DFT results

r2SCAN+U gives HfVO4 (C2/m) (remark: without LO-TO splitting) a highest zone-center phonon of 900 cm⁻¹. DFT-PBEsol gives tetragonal Pd1 V8 (I4/mmm) (at 3 GPa) (remark: without LO-TO splitting) a highest zone-center phonon of 339 cm⁻¹. r2SCAN+rVV10 predicts that NiMnFeS3 (P21/m) (remark: without LO-TO splitting) has a highest zone-center phonon of 383 cm⁻¹. DFT-HSE06 gives tetragonal Ni5 Sn2 (P4/mmm) (remark: without LO-TO splitting) a highest zone-center phonon of 258 cm⁻¹. DFT-PBEsol gives hexagonal Ca2 I1 N1 (P6$_3$/mmc) (remark: without LO-TO splitting) a highest zone-center phonon of 463 cm⁻¹. SevenNet-0 (machine-learned potential) predicts that tetragonal B1 Ge1 Na1 O4 (I-4) (remark: without LO-TO splitting) has a highest zone-center phonon of 903 cm⁻¹. SevenNet-0 (machine-learned potential) predicts that rhombohedral Ca1 F6 Os1 (R-3m) (remark: without LO-TO splitting) has a highest zone-center phonon of 577 cm⁻¹. DFT-HSE06 gives Cd2Nb2O7 (Fd-3m) (remark: without LO-TO splitting) a highest zone-center phonon of 906 cm⁻¹. DFT-r2SCAN gives monoclinic Cu3 Ge1 O10 P2 (P2$_1$/m) (remark: without LO-TO splitting) a highest zone-center phonon of 1134 cm⁻¹. DFT-r2SCAN predicts that hexagonal Al1 La3 S7 Zn1 (P6$_3$) (remark: without LO-TO splitting) has a highest zone-center phonon of 471 cm⁻¹. PET-OMat-S (machine-learned potential) predicts that Fe7Ir (P4/mmm) (remark: without LO-TO splitting) has a highest zone-center phonon of 290 cm⁻¹. DFT-r2SCAN predicts that WGe2 (I4/mmm) (+1.5% uniaxial strain along [100]) (remark: without LO-TO splitting) has a highest zone-center phonon of 271 cm⁻¹. HSE06+D3(BJ) predicts that ZrS2 (R-3m) (at 0.5 GPa) (remark: without LO-TO splitting) has a highest zone-center phonon of 342 cm⁻¹. Experimentally, ZrS2 (1T trigonal (phase I), P-3m1) at ambient pressure has a highest zone-centre phonon of 332.7 cm⁻¹ (powder, Raman scattering). DFT-PBEsol predicts that orthorhombic H5 K1 Na2 Zn1 (Immm) (-1.5% equibiaxial strain in (001), other strain components zero) (remark: without LO-TO splitting) has a highest zone-center phonon of 1363 cm⁻¹. EAM (force field) gives tetragonal Fe1 Pd1 Pt1 Ta1 (I-4m2) ((001) in-plane biaxial strain of -1%) (remark: doubtful: it relaxed to a cell whose proportions differ from the given one's by over 8%; without LO-TO splitting) a highest zone-center phonon of 216 cm⁻¹. PET-OMat-S (machine-learned potential) predicts that orthorhombic Rh1 Ta5 (Cmmm) (remark: without LO-TO splitting) has a highest zone-center phonon of 182 cm⁻¹. DFT-r2SCAN predicts that triclinic O8 Se3 Sr2 (P-1) (remark: without LO-TO splitting) has a highest zone-center phonon of 901 cm⁻¹. DFT-r2SCAN predicts that tetragonal Mo2 Nb2 Rh1 Ta1 (I4mm) (at 4 GPa) (remark: without LO-TO splitting) has a highest zone-center phonon of 270 cm⁻¹. MACE-MPA-0 (machine-learned potential) gives SrHg2O3 (Immm) (remark: without LO-TO splitting) a highest zone-center phonon of 420 cm⁻¹. DFT-PBEsol gives B2 PdAl (Pm-3m) (remark: without LO-TO splitting) a highest zone-center phonon of 238 cm⁻¹. MEAM (force field) gives orthorhombic Co1 Mn1 Ni4 (Pmm2) (at 5 GPa) (remark: without LO-TO splitting) a highest zone-center phonon of 326 cm⁻¹. r2SCANh predicts that rhombohedral C6 Ca2 N6 O6 Sn1 (R-3) (remark: without LO-TO splitting) has a highest zone-center phonon of 1578 cm⁻¹. DFT-r2SCAN predicts that hexagonal NpN (neptunium mononitride) (P6$_3$mc) (remark: doubtful; without LO-TO splitting) has a highest zone-center phonon of 411 cm⁻¹. PET-OMat-S (machine-learned potential) gives BaPdGe2 (R-3m) (remark: without LO-TO splitting) a highest zone-center phonon of 189 cm⁻¹.